Calculated properties

[r2SCAN] orthorhombic Pt₆MnTi₅ (space group #71): saturation magnetization = 0.035 T, spin polarization ratio at the Fermi level = -50 %
[PBEsol] IrAl8 (space group I4/mmm): mean atomic volume = 15.3 Å³ per atom
[MACE-MPA-0 (machine-learned potential)] tetragonal In₄AuPd₅ (space group #123), Li at the Au position, on 1 of 4 sublattice sites: substitutional energy = -0.85 eV
[r²SCAN+rVV10] non-crystalline AlTaTeOx (Al:Ta:Te = 32:7:61) (remark: a learned potential made the glass; this method failed its lab check; its conductivities tend to be low): Allen-Feldman thermal conductivity at 600 K = 0.638 W/m-K
[r2SCAN] monoclinic yttrium selenide fluoride (space group #12): mean atomic volume = 21.2 Å³ per atom; vs measured: YSeF (Pnma): volume = 21.28 Å³/atom (diffraction)
[r2SCAN] monoclinic TiZnAs₂O₆ (space group #8): refractive index n for polarisation along θ = 10° from z, φ = 180° from x = 1.931, refractive index n for polarisation along θ = 80° from z, φ = 0° from x = 2.094, n (E ∥ b) = 2.149
[r²SCAN+rVV10] monoclinic Cr₂Na₃SbTe₆ (space group #12): electron density-of-states effective mass = 0.52 mₑ, effective density of states at the conduction band edge at 300 K = 9.4e+18 cm^-3, energy separation to the next conduction band of the same spin = 0.12 eV, energy of the opposite-spin conduction band minimum above the CBM = 1.21 eV, hole eff. mass = 1.0 mₑ, DOS effective mass m*_DOS (holes) = 1.1 mₑ
[r2SCAN] orthorhombic Pt₂FeW (space group #47): unscreened plasma frequency = 4.46 eV, √⟨v_F²⟩ = 4.51 ×10⁵ m/s, interconnect figure of merit ρλ = 12.2 ×10⁻¹⁶ Ω m², minimum plasma frequency = 2.87 eV, ħω_p (max) = 5.61 eV, figure of merit ρλ along the optimal transport axis = 8.74 ×10⁻¹⁶ Ω m²
[r2SCAN] cubic Al₃FeCa (space group #221): saturation magnetization = 0.12 T, spin polarization ratio at the Fermi level = 75 %
[HSE06] orthorhombic In₃SbO₇ (space group #63): mean atomic volume = 12.1 Å³ per atom
[r2SCAN] NbFe4Ru (space group F-43m), (100) surface, ending in Nb over 2 Fe: E_vac − EF = 3.91 eV
[HSE06+SOC] InO(OH) (space group Pmn21), electrons: thermopower at 900 K for a doping level of 1e+18 cm⁻³ = -472 μV K⁻¹, thermopower at 900 K for a doping level of 1e+19 cm⁻³ = -278 μV K⁻¹, thermopower at 900 K for a doping level of 1e+20 cm⁻³ = -110 μV K⁻¹
[MACE-MPA-0 (machine-learned potential)] tetragonal RuNb₂Ta₂ (space group #139): lowest optical-branch frequency at the BZ center (negative for an imaginary mode) = 78.76 1/cm
[r2SCAN] tetragonal InZnRh₂ (space group #123): transition temperature Tc calculated with μ* set to 0.10 = 0.00 K, transition temperature Tc calculated with μ* set to 0.16 = 0.00 K
[r2SCAN] tetragonal CrV₂Ti (space group #123): wavelength of the reflectance dip = 620 nm, reflectance R(λ_dip) = 48 %
[r2SCAN] monoclinic Zr₂TeSe₆ (space group #12) (remark: doubtful: it includes the strain energy of another functional's geometry): enthalpy of formation = -1.04 eV per atom
[HSE06] monoclinic ordered TaRuSi₀.₅Ge₀.₅ (space group #6): mean atomic volume = 15.0 Å³ per atom
[HSE06+SOC] ilmenite LN, CB electrons: thermopower at 600 K for a doping level of 1e+18 cm⁻³ = -843 μV K⁻¹, thermopower at 600 K for a doping level of 1e+19 cm⁻³ = -645 μV K⁻¹, thermopower at 600 K for a doping level of 1e+20 cm⁻³ = -446 μV K⁻¹, thermopower at 600 K for a doping level of 1e+21 cm⁻³ = -247 μV K⁻¹
[RPBE] tetragonal ytterbium vanadate (space group #141): total magnetic moment per atom = 0.17 μB per atom
[r²SCAN+rVV10] cubic CdSe(110)/Dy₂O₃(110): ideal work of separation = 0.681 J/m^2, shortest interatomic distance across the interface = 2.20 Å, interface dipole potential step ΔV = 1.42 eV
[HSE06] monoclinic dibarium titanate (space group #14): computed electronic band gap = 5.76 eV
[r2SCAN] tetragonal Ir₆MnW (space group #123): interband contribution to ε2 at 3 eV = 31, interband contribution to ε2 at 5 eV = 9.7
[r²SCAN+SOC] β-AuSe (space group C2/m), holes (remark: The undoped crystal's own electrons and holes change the coefficient by 10 μV/K or more up to 10²⁰ per cm³ at 300 K, up to 10²⁰ at 600 K and up to 10²⁰ at 900 K, and the second set's often at heavier doping and lower temperature too. Those values, of which some even have their sign reversed, hang on the overlap, and on giving electrons and holes the same relaxation time. r2SCAN can close a real gap. HSE06 gives these bands a gap of 0.15 eV): thermopower at 600 K for a doping level of 1e+18 cm⁻³ = -31 μV K⁻¹, thermopower at 600 K for a doping level of 1e+19 cm⁻³ = -25 μV K⁻¹, thermopower at 600 K for a doping level of 1e+20 cm⁻³ = 36 μV K⁻¹, thermopower at 600 K for a doping level of 1e+21 cm⁻³ = 73 μV K⁻¹
[r²SCAN+SOC] orthorhombic Ir₂FeY₂ (space group #71): magnetocrystalline anisotropy constant = 3.41 MJ/m³, E_MAE = 2.1 meV per magnetic atom
[r²SCAN+rVV10] tetragonal PtSr₄AsO (space group #107): mean atomic volume = 26.6 Å³ per atom
[r²SCAN+rVV10] orthorhombic Bi₂ZnK₄(110) surface (space group #20), terminated by a half-occupied layer of K, with K beneath, from the bulk band edges: CBM depth below vacuum = 1.68 eV
[r2SCAN] rhombohedral Ag₆GeF₁₂ (space group #148): site-projected magnetic moment of Ag = 0.22 μB
[r2SCAN] Pb2O3 (space group R-3): effective longitudinal optical phonon frequency = 52 meV
[r2SCAN] Mg6Ti9N16 (space group P2/m): total magnetic moment per atom = 0.00 μB per atom
[r2SCAN] orthorhombic Ni₄Zr₃Ge₂Si₂ (space group #71): bulk resistivity times mean free path along the axis where the product is largest = 143 ×10⁻¹⁶ Ω m²
[r2SCAN] BaWTeO5F2 (space group P21/c): average on-site force constant of Ba = 73 N/m, average on-site force constant of W = 835 N/m, average on-site force constant of Te = 409 N/m, average on-site force constant of O = 250 N/m, average on-site force constant of F = 97 N/m
[r2SCAN] triclinic Ca₂C₂I (space group #2): shortest C–C distance = 1.28 Å, Ca–C nearest-neighbor distance = 2.42 Å, Ca–I nearest-neighbor distance = 3.24 Å